| formula | space group | method | energy of formation [eV/atom] | measured |
|---|---|---|---|---|
| orthorhombic TlAgSe | Pnma | r²SCAN | -0.31 | formation enthalpy -74.3 kJ/mol (298 K, EMF) |
| monoclinic C7H7NO6Zn | C2/c | r2SCAN+rVV10 | -0.71 | - |
| tetragonal Pd4Zn3Al | I4/mmm | LDA | -0.68 | - |
| trigonal Ce2US3 | P-3m1 | r²SCAN | -2.14 | - |
| cubic Ba2Pt | Fm-3m | r²SCAN | -0.69 | - |
| rhombohedral ordered Mg0.25Hg0.75S | R3m | HSE06 | -0.54 | - |
| rhombohedral GaAlAsP | R3m | HSE06 | -0.58 | - |
| hexagonal PaFeNiH6 | P-6m2 | r²SCAN | -0.23 | - |